{"compound": "film of YbIn(110) on SiC₂N₄(110)", "method": "r²SCAN+rVV10 with HSE06 band edges", "remark": "this method failed a lab check: a barrier's change between two metals on one substrate", "electron barrier [eV]": 1.34, "hole barrier [eV]": 4.22}
{"compound": "monoclinic Mg₃Fe₁₃V₈O₃₂", "space_group": "C2/m, no. 12", "method": "r2SCAN", "magnetic moment [μB/atom]": 0.00}
{"compound": "cubic Au₂ZnIn₃", "space_group": "Pn3̄m, no. 224", "system": "at the lattice parameters of Au₂Al₃Zn", "method": "r2SCAN", "mean distance to the nearest neighbour [Å]": 2.605, "mean distance from the In site to its 4 nearest neighbours [Å]": 2.605}
{"compound": "monoclinic Cs₂AlP₃O₁₀", "space_group": "P2₁/c, no. 14", "method": "r2SCAN", "rms displacement at 298 K (P, a) [Å]": 0.096, "rms displacement at 298 K (P, b) [Å]": 0.102, "rms displacement at 298 K (P, c) [Å]": 0.088, "rms displacement at 298 K (O, a) [Å]": 0.127, "rms displacement at 298 K (O, b) [Å]": 0.128, "rms displacement at 298 K (O, c) [Å]": 0.114}
{"compound": "monoclinic Tl₂Te₂Se₃", "space_group": "C2/m, no. 12", "method": "r²SCAN+rVV10", "band centre from the Fermi level (filled shells, Te 5p) [eV]": -3.12, "electrons per atom (filled shells, Se 4p)": 4.3, "band centre from the Fermi level (filled shells, Se 4p) [eV]": -2.85}
{"compound": "BaMnO2Se", "space_group": "Cmcm", "method": "r2SCAN", "mean phonon frequency [cm-1]": 270, "Debye temperature of the mean phonon frequency [K]": 517, "widest phonon gap [cm-1]": 57, "zero point energy [meV/atom]": 50.2, "isochoric specific heat at 298 K [J/(g K)]": 0.344}
{"compound": "tetragonal Ti₂Co", "space_group": "I4/mcm, no. 140", "method": "PBEsol", "remark": "doubtful: the cell is unstable against strain in DFT", "elastic constant C11 [GPa]": 177.3, "elastic constant C12 [GPa]": 198.3, "elastic constant C13 [GPa]": 88.12, "elastic constant C33 [GPa]": 246.0, "elastic constant C44 [GPa]": 28.34}
{"compound": "orthorhombic Zr₅Rh₆Zn", "space_group": "Immm, no. 71", "method": "r2SCAN", "resistivity times mean free path along worst axis [×10⁻¹⁶ Ω m²]": 19.9}
{"compound": "tetragonal ScTiPt₆", "space_group": "P4/mmm, no. 123", "method": "r2SCAN", "reflectance (450 nm) [%]": 61, "reflectance (550 nm) [%]": 63, "reflectance (633 nm) [%]": 57, "reflectance (650 nm) [%]": 57}
{"compound": "monoclinic Na₂Cr₂TiSe₆", "space_group": "C2/m, no. 12", "method": "r2SCAN", "electron effective mass [m_e]": 2.00}
{"compound": "Cr3S4-type tricobalt tetraselenide", "method": "r2SCAN", "volume [Å³/atom]": 16.9, "observed": "volume 16.29 Å³/atom (diffraction)"}
{"compound": "bandylite (Cu[B(OH)₄]Cl)", "method": "r²SCAN+U", "quadrupole coupling size (H) [MHz]": 0.258, "highest NQR line (H) [MHz]": 0.201, "field gradient Vzz (B) [×10²¹ V/m²]": -0.065, "field gradient's asymmetry (B)": 0.04, "quadrupole coupling size (B) [MHz]": 0.064, "highest NQR line (B) [MHz]": 0.032}
{"compound": "tetragonal hafnium orthosilicate (HfSiO₄)", "space_group": "I4₁/amd, no. 141", "system": "Si(Hf)–Si(Hf)", "method": "PBE0", "remark": "some electrons of Si_Hf–Si_Hf(-4) may be the host's own; Si_Hf–Si_Hf(-4) may not be converged", "binding energy (positive if they attract) (Si_Hf(-2) + Si_Hf(-2) → Si_Hf–Si_Hf(-4)) [eV]": 0.56}
{"compound": "NaMgAs", "space_group": "P4/nmm", "method": "HSE06", "calculated least direct gap [eV]": 1.78, "calculated band gap with spin-orbit coupling [eV]": 1.69}
{"compound": "NbV2S2Se4", "space_group": "P3m1", "system": "spins alternating (11-20) planes", "method": "rev-vdW-DF2", "remark": "doubtful", "magnetic moment [μB/atom]": 0.00}
{"compound": "triclinic Rb₂Cu₃FeF₁₂", "space_group": "P1, no. 1", "method": "r²SCAN+U", "field gradient Vzz (Fe) [×10²¹ V/m²]": 3.69, "field gradient's asymmetry (Fe)": 0.74}